Laboratory data

composition, source, volume of the conventional unit cell [Å³]
"TbFe6Sn6 (Cmcm, Z = 4, diffraction)", measured, 895.2
"TaSiAs (P4/nmm, 6 atoms per cell, diffraction)", measured, 96.19
"InH18C6S3Cl3O3 (P-1, 68 atoms per cell, 90 K, diffraction)", measured, 813.3
"ZnS (P63mc, 20 atoms per cell, diffraction)", measured, 395.1